DFT results

## theta-Al2O3 in C2/m
r2SCAN meta-GGA results
constant-volume temperature coefficient of the bandgap at 300 K: -0.52 meV/K
fixed-lattice el-ph contribution to ΔEg(ZPR): -691 meV
explicit electron-phonon contribution to the Eg shift at 300 K (zero-point plus thermal): -757 meV

## SbN9 in R-3
rev-vdW-DF2 results
hole conductivity effective mass (directional harmonic mean): 1.556 m_e

## cubic PbTiO3(100)/LaCuOSe(102)
r2SCAN+rVV10 with HSE06 band edges results
valence band step from LaCuOSe to PbTiO3: -1.59 eV
conduction band step from LaCuOSe to PbTiO3: -1.51 eV

## SnGe13 in Imm2
optB88-vdW results
density of states within about 0.4 eV of the Fermi energy: 0.039 states/eV per atom

## Ti45Se16 in C2/m
r2SCAN meta-GGA results
cell volume per atom: 16.5 A^3/atom

## Fm-3m Ag(100) on R-3m LaCuO2(11-20), fit 3
r2SCAN+rVV10 results
remark: this method failed a lab check: work of separation
W_sep: 0.822 J m-2

## SnPd2Y5 in I4/mcm
r2SCAN meta-GGA results
imaginary part of the dielectric constant due to interband transitions at 3 eV: 7.7
imaginary part of the dielectric constant due to interband transitions at 5 eV: 7.5

## 6H SiC(0001)B/cubic ZrO2(111)
r2SCAN+rVV10 with HSE06 band edges results
valence band step from ZrO2 to SiC: 2.11 eV
conduction band step from ZrO2 to SiC: 0.0291 eV

## hexagonal zinc thioindate in P-3m1, mobile holes (h⁺)
r2SCAN + spin-orbit coupling results
remark: The undoped crystal's own electrons and holes change the coefficient by 10 μV/K or more up to 10¹⁹ per cm³ at 600 K and up to 10²⁰ at 900 K, and the second set's often at heavier doping and lower temperature too. Those values, of which some even have their sign reversed, hang on the gap, and on giving electrons and holes the same relaxation time. r2SCAN usually makes a gap too narrow. HSE06 gives these bands a gap of 1.00 eV
thermopower at 900 K for a doping level of 1e+18 cm⁻³: -217 μV/K
thermopower at 900 K for a doping level of 1e+20 cm⁻³: 345 μV/K
thermopower at 900 K for a doping level of 1e+21 cm⁻³: 164 μV/K

## Ga2In2PSbAs2 in Pm
DFT (PBEsol) results
cell volume per atom: 26.1 A^3/atom

## diiron triselenide in P-3m1
r2SCAN meta-GGA results
net magnetization: 0.47 Bohr magnetons per atom

## B19 AuTi
r2SCAN meta-GGA results
density of states within about 0.2 eV of the Fermi energy: 0.739 states/eV per atom
average vF: 3.648 10⁵ m/s
degree of spin polarisation around EF: 11.88 %
largest on-site spin moment: 0.991 μB
measured: ordered moment 0.15 μB (orthorhombic Pmma, for Ti, neutron diffraction)

## AlPt3Ca2Si4 in P-4m2
r2SCAN meta-GGA results
PDOS(EF) of calcium 3d orbitals per eV per atom of Ca: 0.28
PDOS(EF) of platinum 5d orbitals per eV per atom of Pt: 0.23
PDOS(EF) of aluminum 3p orbitals per eV per atom of Al: 0.16
PDOS(EF) of silicon 3p orbitals per eV per atom of Si: 0.38

## V5Pd in Cmmm, -2.25% uniaxial strain along [001], other dimensions held
r2SCAN meta-GGA results
density of states within about 0.2 eV of the Fermi energy: 0.818 states/eV per atom
ΔE vs. the undeformed cell: 6.528 meV/atom
uniaxial stress (tension positive): -7.392 GPa

## Ti4Gd2O11 in C2/c, T = 600 K
r2SCAN meta-GGA results
cubic anharmonicity of the forces at classical thermal amplitudes as a percentage of the harmonic term: 19
percentage contribution of four-phonon processes to the scattering of heat-carrying phonons: 18
percentage contribution of tunneling to thermal conductivity: 48

## AlGa4BAs6 in P3m1
r2SCAN meta-GGA results
calculated lowest direct bandgap: 0.240 eV

## Rh3Y7 in P63mc, isolated Mg impurity
r2SCAN meta-GGA results
remark: it replaces Y; with a chemical potential of -0.11 eV for the replaced atom
solution energy E_sol (elemental solute reference): 0.06 eV

## Zn4AuRh3 in Pmmm
r2SCAN meta-GGA results
net magnetization: 0.00 Bohr magnetons per atom

## TaF5 in Pnma
r2SCAN+rVV10 results
electron occupation of the 5d subshell per tantalum atom: 2.0
Ta 5d-band center vs. VBM (occupied states): -2.78 eV
electron occupation of the 2p subshell per fluorine atom: 5.5
F 2p-band center vs. VBM (occupied states): -1.44 eV

## CuRhLa2 in P21/m
r2SCAN meta-GGA results
bulk elastic modulus: 62 GPa

## MgTiZn in P4/nmm
r2SCAN meta-GGA results
remark: metallic, and in good metals electrons carry most of the heat
ratio of bulk to shear moduli (K/G): 1.52
longitudinal wave speed cL: 5.26 km s⁻¹
transverse sound velocity: 3.12 km s⁻¹
Debye sound velocity vD: 3.45 km s⁻¹
T_Debye: 394 K
minimal lattice thermal conductivity (k_min): 0.94 W/m-K

## β-germanium(IV) selenide in P21/c
r2SCAN + spin-orbit coupling results
intrinsic electrical conductivity in the most conductive direction divided by the relaxation time at 900 K: 0.00019 ×10¹⁸ per Ω m s
undoped σ/τ along the second-best conducting axis at 900 K: 2.3e-05 ×10¹⁸ per Ω m s
electrical conductivity divided by relaxation time (undoped, third-best conducting axis, 900 K): 1.6e-05 ×10¹⁸ per Ω m s

## TiCoIrGe in I-4m2
r2SCAN meta-GGA results
bulk elastic modulus: 233 GPa

## Cu10ZnAl6 in P-31m
r2SCAN meta-GGA results
absorption cross section per particle volume (C_abs/V) for a small sphere immersed in water, 400 to 700 nm: 13 μm²/μm³
absorption cross section per particle volume (C_abs/V) for a small sphere immersed in water, 700 to 1350 nm: 4.7 μm²/μm³